Simulation summary

1. Sc₃Al₄Ge₂ (space group P6̄2m, No. 189): SCAN+rVV10 atomic volume 17.8 Å³ per atom
2. VWPt₂ (space group C2/m, No. 12): PET-OMat-S (machine-learned potential) atomic volume 15.0 Å³ per atom
3. Na₂AgIrF₈ (space group P2/m, No. 10): r²SCAN atomic volume 14.2 Å³ per atom
4. SrMgIn6 (space group P4/mmm): r²SCAN atomic volume 28.3 Å³ per atom
5. La₂NiSe₄ (space group Fmmm, No. 69): PBEsol atomic volume 23.3 Å³ per atom
6. Pb₃GeO (space group Pm3̄m, No. 221): SCAN+rVV10 atomic volume 24.1 Å³ per atom
7. ScMg5 (space group Cmmm): r²SCAN atomic volume 22.8 Å³ per atom
8. B3 MgSe, (001)-plane biaxial strain: +0.8%: vdW-DF-C09 atomic volume 26.8 Å³ per atom
9. ordered Al₀.₅In₀.₅N (space group P4/mmm, No. 123): HSE06 atomic volume 10.6 Å³ per atom
10. TiFe4Ir (space group F-43m): PBEsol atomic volume 11.9 Å³ per atom
11. KGaTe2 (space group I-42d): r2SCANh atomic volume 36.3 Å³ per atom
12. IrPtNi2Al4 (space group C2/m): PBEsol atomic volume 12.9 Å³ per atom
13. Ag₂ZnIn₂S₅ (space group C222₁, No. 20): r²SCAN atomic volume 23.5 Å³ per atom
14. Rb₃InO₃ (space group C2/m, No. 12): r²SCAN atomic volume 22.1 Å³ per atom
15. YSc5AlN7 (space group R3m), -2% uniaxial strain along [1-100]: HSE06 atomic volume 11.2 Å³ per atom
16. PbPa2MoO8 (space group Cmmm): r²SCAN atomic volume 15.0 Å³ per atom
17. ordered Mg₀.₅Zn₀.₅O (space group P3m1, No. 156): LDA+U atomic volume 11.1 Å³ per atom
18. Re₅CN₂ (space group P6₃/mmc, No. 194): r²SCAN atomic volume 11.0 Å³ per atom
19. PtO2 (space group R-3m): r2SCAN+rVV10 atomic volume 13.5 Å³ per atom
20. Zr6CoSe2 (space group P-62m): SevenNet-l3i5 (machine-learned potential) atomic volume 19.6 Å³ per atom
21. LaPd₅In₂ (space group Immm, No. 71): r²SCAN atomic volume 19.7 Å³ per atom
22. NiPt8 (space group I4/mmm): r²SCAN atomic volume 14.9 Å³ per atom
23. LiAgHgSnS3Te (space group P1): PET-OMat-S (machine-learned potential) atomic volume 26.5 Å³ per atom
24. BaSn₂ (space group Fd3̄m, No. 227): LAK atomic volume 34.1 Å³ per atom [experiment: BaSn2 (P-3m1): volume = 34.65 Å³/atom (293 K, diffraction)]